Compound  Symmetry  System  observed  Functional  Remark  Result
HgZnAs  F4̄3m  -  -  LAK  -  V/N 24.3 A^3/atom
Rb₂CuScF₆  Fm3̄m  -  -  DFT-HSE06  -  calculated energy gap 3.84 eV
GaAlBi2  P-4m2  -  -  DFT-PBE  -  bulk modulus 37 GPa
2H-GaN (thickness 20 µm, doping 2e15 cm⁻³)  -  -  -  VASP (PBE)  -  breakdown voltage V_B 2610 V; peak field E_pk at the breakdown voltage 1.69 MV/cm; log₁₀ J_tun at breakdown -3.33 A/cm²; hole ionization threshold 3.05 eV
LaRh3CuSi  P-6m2  -  -  DFT-r2SCAN  -  V/N 16.6 A^3/atom
NiAs-type CoSe  P63/mmc  double counting: fixed, kelvin: 600  -  PBEsol+DMFT at 600 K with a fixed double counting  -  smaller of the magnetic-ion shares of the valence and conduction band edge states in DMFT, taken as 0 when no gap exists or a wide band sets it 0.0 %; site-averaged persistent magnetic moment μ_Co in DMFT 0.8 Bohr magnetons
B1 scandium arsenide  -  -  -  DFT (LDA)  without LO-TO splitting  highest phonon wavenumber at q = 0 (without LO–TO splitting) 258 cm-1
BeV2SiO8  C2  -  -  DFT-r2SCAN  -  net magnetization 0.00 μ_B/atom
Tl₂O (thallous oxide)  P4̄m2  -  Tl2O (R-3m): formation enthalpy = -178.7 kJ/mol (298 K)  rev-vdW-DF2  -  ΔE_f -0.57 eV atom⁻¹
CuI₃  Cm  -  -  r²SCAN+rVV10  -  V/N 33.7 A^3/atom
wurtzite cadmium sulphide  -  -  volume = 25.12 Å³/atom (diffraction)  DFT (LDA)  -  V/N 24.0 A^3/atom
LiF (lithium fluoride)  -  +0.5% equibiaxial strain in (111)  unstrained LiF (Fm-3m): volume = 8.17 Å³/atom (diffraction)  SCAN  -  V/N 8.1 A^3/atom